Calculated properties

Compound & Symmetry & Theory & Computed energy band gap [eV] & expt. \\
\hline
HSeY & P6̄m2, no. 187 & GW (G₀W₀@PBE) & 2.4 & - \\
Bi₂HgTe₄ & P3̄m1, no. 164 & r2SCAN+rVV10 & 0.5 & - \\
GdMg2Cu3 & P4/nmm & DFT-r2SCAN & 0.0 & - \\
Zn(IO3)2 & P21 & DFT-HSE06 & 4.7 & band gap = 3.9 eV (powder, optical absorption edge) \\
RbScS2 & R-3m & mBJ & 2.7 & - \\
AuNbZn & F4̄3m, no. 216 & DFT-HSE06 & 0.2 & - \\
Cs2HfCl6 & Fm-3m & r2SCAN0 & 6.7 & optical gap = 5.6 eV (powder, photoluminescence excitation maximum of the intrinsic 375 nm emission) \\
cubic cesium tin bromide & - & r2SCAN+rVV10 & 0.5 & - \\